Calculated properties

Crystal  Space group  Case  Functional  Remark  Result  lab value
Cl4 Fe2 O1  Cmc2_1  -  r2SCAN+U+rVV10  -  density ρ 2.95 g/cm3; energy relative to competing phases 83 meV atom⁻¹  -
rock salt CaTe  -  -  HSE06  -  computed band gap 2.3 eV  optical gap = 4.1 eV
SrPdSb  I41md  -  r2SCAN+rVV10  -  interband contribution to ε2 at 0.5 eV 28; interband contribution to ε2 at 0.75 eV 14; interband contribution to ε2 at 1 eV 11; interband contribution to ε2 at 1.25 eV 8.1; interband contribution to ε2 at 1.5 eV 9.6; interband contribution to ε2 at 2 eV 13  -
K0.5Ag0.5Nb0.75Sb0.25O3/KTa0.75Nb0.25O3 heterojunction, coherently strained to (001)-oriented KTaO3  -  -  a dielectric-dependent hybrid with spin–orbit coupling  this method failed a lab check: barrier for electrons  conduction-band offset (KTa0.75Nb0.25O3 minus K0.5Ag0.5Nb0.75Sb0.25O3) 0.298 eV  -
Co2 Cu1 O4  P2_1/c  -  r2SCAN+U  -  bulk modulus B0 192 GPa  -
LuMoO3  Pnma  -  r2SCAN+U  -  bulk modulus B0 188 GPa  -
O6 Sc2 W1  P321  -  r²SCAN  -  no 2.240; refractive index for polarisation parallel to the c-axis 2.154  -
Cr2Pt8P  P4/mmm  -  r²SCAN  -  fractional change in magnetic moment per fractional change in volume 0.65; bulk modulus under hydrostatic loading 234 GPa  -
C2 Cl1 N1 O1  P-1  external pressure of 6 GPa  HSE06+D3(BJ)  -  computed lowest direct bandgap 4.266 eV  -
P-3m1 La2O2Se(0001) on Fm-3m GeTe(111)  -  -  r2SCAN+rVV10  -  W_sep 0.75 J/m²; d_min (film–substrate) 1.93 Å; interface dipole Δ -1.69 eV  -
Hf6 In1 Zn5  Immm  -  r²SCAN  -  EFG Vzz (In) -5.97 ×10²¹ V/m²; In-site field-gradient asymmetry parameter 0.41; magnitude of CQ(In) 111 MHz; highest ν_NQR(In) 18.3 MHz  -
As1 Fe4 Ga1  P-62m  -  r²SCAN  -  mean atomic volume 16 Å^3/atom  -
NbPdCu4  F-43m  -  r²SCAN  -  real part of the relative permittivity at 633 nm 3.5; imaginary permittivity ε″ at 633 nm 20  -
MoSi2-type Zr2Pd  I4/mmm  -  r²SCAN  -  unscreened Drude ħω_p 4.57 eV; minimum Drude plasma frequency over polarization directions 4.31 eV; energy of the lowest-lying plasmon 12.82 eV; plasmonic quality factor −ε1/ε2 at 633 nm 0.25; solar absorptance of an opaque sample 38 %; daylight transmittance of a 10 nm film 18 %  -
Al1 Mn1 Ni1 W1  F-43m  [001], [110] shear strain component = +4.5%  PBEsol  -  lowest q = 0 optical phonon frequency ν_opt (minus sign if imaginary) 165.9 cm-1  -
Ga1 Se1  -  two-dimensional crystal, bilayer, 180° twist, Se on top of Se  LDA  -  electron affinity χ 4.2 eV  -
C20H16N14Ni  P-1  -  r2SCAN+rVV10  -  electron effective mass along an axis tilted 23 degrees from [110] 6.1 m₀; electron effective mass along an axis tilted 15 degrees from [1−11] 20 m₀; electron effective mass along an axis tilted 6 degrees from [1−1−1] 21 m₀  -
Co1 F6 Tl2 Zn1  Fm-3m  -  r2SCAN+U  -  electron occupation of the 3d subshell per cobalt atom 7.1; band center ε_3d − E_VBM of occupied Co states -2.20 eV; electron occupation of the 2p subshell per fluorine atom 5.7; band center ε_2p − E_VBM of occupied F states -3.45 eV  -
ZnS0.75Te0.25/Hg0.5625Zn0.4375S0.9375Te0.0625 on GaAs(001)  -  -  HSE06 with spin–orbit coupling  -  conduction-band offset (Hg0.5625Zn0.4375S0.9375Te0.0625 minus ZnS0.75Te0.25) -1.267 eV; valence-band offset (ZnS0.75Te0.25 minus Hg0.5625Zn0.4375S0.9375Te0.0625) 0.265 eV; computed bandgap of ZnS0.75Te0.25 2.212 eV; computed bandgap of Hg0.5625Zn0.4375S0.9375Te0.0625 1.211 eV  -
Ge1 O1  Imm2  external pressure of 1 GPa  r2SCAN+rVV10  -  lowest q = 0 optical phonon frequency ν_opt (minus sign if imaginary) 132.0 cm-1  -
Ga1 W1  I4_1/amd  -  MACE-MPA-0 (machine-learned potential)  -  mean atomic volume 15 Å^3/atom  -
Al1 Cr1 W2  Immm  -  r²SCAN  -  W 5d partial density of states at the Fermi level per eV per W atom 0.33; Cr 3d partial density of states at the Fermi level per eV per Cr atom 0.26; Al 3p partial density of states at the Fermi level per eV per Al atom 0.053  -
CaPdO3  C2/m  -  LDA  doubtful: it includes the strain energy of another functional's geometry  ΔHf -1.7 eV per atom  -
Ge3C  P-3m1  -  TPSS  -  electronic DOS in a window of about ±0.2 eV centered on the Fermi energy 0.127 states/eV per atom  -
Ni8SnAs2  P-1  (001) surface, 6.0 Å film  HSE06  -  work function 4.9 eV  -
Ga2 La3 Rh2  Pbcm  -  r²SCAN  -  bare plasma frequency ωpl 1.97 eV; root mean square (RMS) electron velocity on the Fermi surface 2.73 ×10⁵ m/s; figure of merit ρ0λ 38.4 ×10⁻¹⁶ Ω m²; ωp,min 1.46 eV; maximum plasma frequency 2.63 eV; figure of merit ρλ along the optimal transport axis 23.7 ×10⁻¹⁶ Ω m²  -
Ba5 N6 Zr2  C2/c  -  r²SCAN  -  band gap Eg neglecting spin-orbit coupling (r2SCAN) 1.48 eV  -
Ba1 Pd1 S2  Cmcm  -  r²SCAN  -  mean atomic volume 26 Å^3/atom  -
Cd1 Mg1 S1 Se1  I4_1md  -  PET-MAD-S 1.6 (machine-learned potential)  -  lowest q = 0 optical phonon frequency ν_opt (minus sign if imaginary) 60.74 cm-1  -
Co7 Ga1  Fm-3m  -  r²SCAN  -  real part of the relative permittivity at 633 nm -11; imaginary permittivity ε″ at 633 nm 19  -
MgHg2Zn2Te5  C222  -  r²SCAN  -  ΔHf -0.5 eV per atom  -
Co4 S3 Se5  R3  -  SevenNet-0 (machine-learned potential)  -  GH 47.00 GPa; aggregate Young's modulus Y (VRH) 123.2 GPa; highest Γ-point phonon frequency of the simulation cell 278.7 cm-1; energy of mixing ΔE_mix (reference states: CoS2 and CoSe2, both in space group Pa-3) 21.56 meV atom⁻¹; νH 0.311; longitudinal wave velocity of the polycrystalline aggregate 5.149 km s⁻¹  -